Laboratory data

- Ce2Ga9CoGe2 (P4/nmm, Z = 2, 173 K, diffraction): unit cell volume (experimental) 533 Å³
- Ca2VP3O11 (P21/c, 68 atoms per cell, 296 K, diffraction): unit cell volume (experimental) 798 Å³
- PH5C4N2O3 (P21/c, 60 atoms per cell, 293 K, diffraction): unit cell volume (experimental) 654 Å³
- Gd2O3 (cubic, Ia-3, 80 atoms per cell, powder XRD): unit cell volume (experimental) 1270 Å³